Computed values

DFT-HSE06 run on C4H16Br6N2Sn (Pnnm) finished: calculated direct band gap = 2.83 eV, calculated band gap with SOC = 2.79 eV, calculated SOC-corrected minimum direct gap = 2.79 eV
DFT-r2SCAN run on VCoPt6 (P4/mmm) finished: DOS at E_F with SOC = 0.83 per eV per atom, atomization energy per atom with SOC = 5.35 eV atom⁻¹
DFT-r2SCAN run on hexagonal CeZnGa (P6₃/mmc) finished: Ce 5d partial density of states at the Fermi level per eV per Ce atom = 0.39, Ce 4f partial density of states at the Fermi level per eV per Ce atom = 0.37, Zn 3d partial density of states at the Fermi level per eV per Zn atom = 0.006, Ga 4s partial density of states at the Fermi level per eV per Ga atom = 0.002, Ga 4p partial density of states at the Fermi level per eV per Ga atom = 0.13
DFT-r2SCAN run on monoclinic Cu₂In₂S₃Te (C2), +2.4% shear strain between [100] and [010] finished: strain energy = 1.493 meV/atom, shear stress σ_s = 0.864 GPa
DFT-r2SCAN run on trigonal RaPtTeO₆ (P312) finished: E_hull = 0.0 meV/atom, atomisation energy per atom = 4.47 eV atom⁻¹, density ρ = 7.40 g/cm³, formation energy with SOC = -1.530 eV atom⁻¹
DFT-r2SCAN run on Pd2Pt5Cu (I4/mmm) finished: resistivity–mean free path product along the worst axis = 9.87 ×10⁻¹⁶ Ω m²
DFT-r2SCAN run on chalcopyrite AgInSe₂ (I-42d), +1% biaxial strain in the (110) plane (remark: without LO-TO splitting) finished: ω_max(Γ) = 204 cm-1; vs lab value: unstrained AgInSe2 (I-42d): highest zone-centre phonon = 219 cm⁻¹ (single crystal, polarised far-infrared reflectivity at room temperature)
DFT-PBEsol run on trigonal Mo₂CrTiN₄ (P-3m1) finished: average volume per atom = 9 Å³/atom
DFT-r2SCAN run on tetragonal Mg₂InGa₂(100) slab (P4/mbm), In-terminated, with Ga beneath finished: E_vac − E_F = 4.1 eV
r2SCAN+rVV10 run on TlYIn2Cl6 (P21/c) finished: calculated energy band gap = 3.1 eV
r2SCAN+U run on monoclinic Cu₂AuF₆ (C2/c) finished: magnetic moment = 0.0 Bohr magnetons per atom
r2SCAN with spin–orbit coupling run on tetragonal Ba₂CaWO₆ (I4/m), holes finished: maximum power factor divided by relaxation time at 300 K = 32 ×10¹⁰ W/(m K² s), maximum power factor divided by relaxation time at 600 K = 46 ×10¹⁰ W/(m K² s), maximum power factor divided by relaxation time at 900 K = 50 ×10¹⁰ W/(m K² s)
DFT-r2SCAN run on rhombohedral Mg₃TiTa₃N₈ (R-3m) finished: Ti 3d orbital occupancy per atom = 2.2, barycentre of the filled part of the Ti 3d band referenced to the Fermi energy = -4.56 eV, Ta 5d orbital occupancy per atom = 2.8, barycentre of the filled part of the Ta 5d band referenced to the Fermi energy = -5.36 eV, N 2p orbital occupancy per atom = 4.4, barycentre of the filled part of the N 2p band referenced to the Fermi energy = -4.50 eV
DFT-r2SCAN run on monoclinic NiAu₅Ga₄ (C2/m) finished: interband ε_2 at 3 eV = 13, interband ε_2 at 5 eV = 5.5
DFT-r2SCAN run on orthorhombic MgCrGaS₄ (Imma), neutral Ga-on-Cr antisite (Ga_Cr), 28-atom cell finished: net spin magnetic moment per cell = 9 μB, maximum site-projected spin moment = 2.885 μB
r2SCAN+rVV10 run on rhombohedral Ba₂PtCu (R3m) finished: elastic constant C11 = 55.6 GPa, elastic constant C12 = 25.6 GPa, elastic constant C13 = 6.7 GPa, elastic constant C33 = 25.3 GPa, elastic constant C44 = 1.9 GPa, elastic constant C14 = 1.0 GPa
r2SCAN+rVV10 run on monoclinic Fe₃Co₇ (C2/m) finished: bulk modulus = 208 GPa
r2SCAN+U run on orthorhombic Bi₂CoRuO₈ (Cmmm) finished: Ru rms displacement from equilibrium along a, ⟨u_a²⟩^(1/2), at 298 K = 0.054 angstrom, rms displacement u_rms of Ru along [010] at T = 298 K = 0.059 angstrom, root-mean-square displacement of ruthenium along the c axis at 298 K = 0.054 angstrom, O rms displacement from equilibrium along a, ⟨u_a²⟩^(1/2), at 298 K = 0.088 angstrom, rms displacement u_rms of O along [010] at T = 298 K = 0.094 angstrom, root-mean-square displacement of oxygen along the c axis at 298 K = 0.071 angstrom
r2SCAN with spin–orbit coupling run on SrYAgSeS2 (Cmcm) finished: conductivity-to-relaxation-time ratio (undoped, a direction, 900 K) = 8.2e-05 ×10¹⁸ per Ω m s, ratio of b-axis electrical conductivity to relaxation time at 900 K without doping = 1.6e-05 ×10¹⁸ per Ω m s, undoped electrical conductivity over relaxation time along the c axis at 900 K = 4.2e-05 ×10¹⁸ per Ω m s
r2SCAN+rVV10 run on orthorhombic W₂SiS₆ (Aem2) finished: formation enthalpy = -0.8 eV atom⁻¹
DFT-PBEsol run on Sc3AuIn2 (P4/mmm) finished: bulk modulus = 84 GPa
r2SCAN+rVV10 run on single-layer MoS₂ supported on As(01-12) finished: energy per unit area to separate the interface into unrelaxed slabs = 0.389 J m-2, interface distance d = 3.219 angstrom, WF of the contact = 4.591 eV, change in E_vac after adding the 2D layer = 0.023 eV
DFT (LDA) run on Cu2Sb-type MnAlGe (P4/nmm), -1% uniaxial strain along [100] finished: mean density of states in a window of roughly ±0.2 eV centred on E_F = 0.600 states/eV per atom, spin polarization ratio near the Fermi energy = -20.15 %, maximum site-projected spin moment = 2.121 μB; vs lab value: unstrained MnAlGe (P4/nmm): ordered moment = 1.4 μB (powder, for Mn, neutron diffraction)
DFT-r2SCAN run on amorphous Al–Mg–O (28.6 at.% Al, 14.3 at.% Mg and 57.1 at.% O), C at the O position (C_O), mean over sites (remark: the same calculation in HSE06 failed its lab check; a learned potential made the glass) finished: charge-state transition level (+2/+1) referenced to the VBM = 1.62 eV, charge-state transition level (+1/0) referenced to the VBM = 2.09 eV, charge-state transition level (0/-1) referenced to the VBM = 2.26 eV, charge-state transition level (-1/-2) referenced to the VBM = 3.21 eV, charge-state transition level (+2/0) referenced to the VBM = 1.86 eV, charge-state transition level (+1/-1) referenced to the VBM = 2.18 eV
AM05 run on rhombohedral RuCoSi₄ (R-3m), at 20 GPa finished: calculated energy band gap = 0.0 eV
the learned potential PET-MAD, at its own relaxed structure and not DFT's run on tetragonal Cu₂AgP₂ (I4/mmm) finished: MLIP-relaxed volume = 15.01 Å³/atom, ML-potential energy of formation for structures optimised with the same potential = 0.066 eV atom⁻¹, energy relative to competing phases from a machine-learning potential at its own optimized geometries = 170 meV/atom
DFT-r2SCAN run on Nb3Ir2In3 (P-62m) finished: real part of the dielectric function at 633 nm = 1.6, imaginary part of the dielectric function at 633 nm = 22
r2SCAN+U+rVV10 run on Mg2VCl6 (C2/m) finished: calculated energy band gap = 3.5 eV
DFT-r2SCAN run on monoclinic La₂Co₂Sn₂C (C2/m) finished: Sn 5s orbital occupancy per atom = 1.4, barycentre of the filled part of the Sn 5s band referenced to the Fermi energy = -7.56 eV, Sn 5p orbital occupancy per atom = 2.8, barycentre of the filled part of the Sn 5p band referenced to the Fermi energy = -2.47 eV, C 2p orbital occupancy per atom = 3.1, barycentre of the filled part of the C 2p band referenced to the Fermi energy = -3.98 eV
DFT-r2SCAN run on orthorhombic LaNiGa (Pnma) finished: density ρ = 7.56 g/cm³, signed distance to the hull of all other phases (positive above) = 41 meV/atom, atomisation energy per atom = 4.38 eV atom⁻¹, DOS at the Fermi level = 0.62 per eV per atom
DFT-r2SCAN run on hexagonal Ti₄CuInC₂ (P-6m2) finished: logarithmic volume derivative of the magnetic moment = 0.91, bulk modulus (K) = 139 GPa
r2SCAN and r2SCAN+rVV10 run on TlNbOBr4 (C2) (remark: signs depend on the cell's orientation) finished: electronic part of the linear electro-optic coefficient r22 = 2.93 pm/V, electronic part of the linear electro-optic coefficient r43 = 3.20 pm/V, electronic part of the linear electro-optic coefficient r32 = 2.50 pm/V, electronic part of the linear electro-optic coefficient r12 = 1.28 pm/V, electronic part of the linear electro-optic coefficient r61 = 1.33 pm/V, electronic part of the linear electro-optic coefficient r63 = -0.61 pm/V